Q: What does HSE06+SOC give for valence-band holes in Sr2SnTe2S2 in P21/m?
A: The Seebeck coefficient (1e+18 cm⁻³ doping, 900 K) is 439 uV/K, the Seebeck coefficient (1e+19 cm⁻³ doping, 900 K) is 366 uV/K, the Seebeck coefficient (1e+20 cm⁻³ doping, 900 K) is 185 uV/K and the Seebeck coefficient (1e+21 cm⁻³ doping, 900 K) is 54 uV/K.

Task: estimate the r2SCAN+U+rVV10 result for Mn2TeI8 in C2/m.
Answer: magnetic moment per atom 0.0 μB/atom

Q: What does r²SCAN give for ScTa2NbC4 in P2/m?
A: The mean atoms-in-molecules (AIM) basin volume for Sc is 8.6 Å³, the mean atoms-in-molecules (AIM) basin volume for Ta is 10.8 Å³, the mean atoms-in-molecules (AIM) basin volume for Nb is 11.1 Å³ and the mean atoms-in-molecules (AIM) basin volume for C is 12.4 Å³.

Task: estimate the r²SCAN result for Cs2CaV2O7 in P21/c.
Answer: atomic volume 18 Å3/atom

Task: estimate the r²SCAN result for Y3Sc7Ir4 in C2/m.
Answer: average Bader charge of Y 1.52 e, average Bader charge of Sc 1.16 e and average Bader charge of Ir -3.17 e

Experimentally, PtTe2 (P-3m1) has a formation enthalpy of -81 kJ/mol (powder, 298.15 K, calorimetry).
Task: estimate the HSE result for platinum ditelluride (PtTe2) in P63mc (remark: doubtful: it includes the strain energy of another functional's geometry).
Answer: ΔE_f -0.5 eV/atom

Q: What does r²SCAN give for Y6C2AsS3 in C2/m?
A: The second-order elastic constant C46 is -5.7 GPa.

Q: What does r²SCAN give for LaTiSbO6 in P312?
A: The crystal density is 5.48 g cm⁻³ and the cohesive energy of the solid is 5.98 eV/atom.

Task: estimate the r2SCAN+rVV10 result for PbCeBr6 in R-3.
Answer: m*_DOS (electrons) 43 m_e, effective density of states for electrons at T = 300 K 7e+21 per cm³, energy of the next conduction band above the lowest one 0.11 eV, effective mass of a hole (m*_h) 2.7 m_e, density of states effective mass of holes 6.1 m_e and N_v at 300 K 3.8e+20 per cm³

Q: What does r²SCAN give for a Pt atom occupying a Pd lattice site in ThPdPb in F-43m (1 in 8)?
A: The calculated width of the largest electronic gap close to E_F is 0.377 eV and the calculated HOMO-LUMO gap is 0.377 eV.

Task: estimate the r2SCAN+rVV10 result for RbSrPuCl6 in P-31c.
Answer: magnetic polarization J 0.19 T

Q: What does r²SCAN give for CuVO3F in P-1?
A: The CBM effective mass is 3.20 m_e.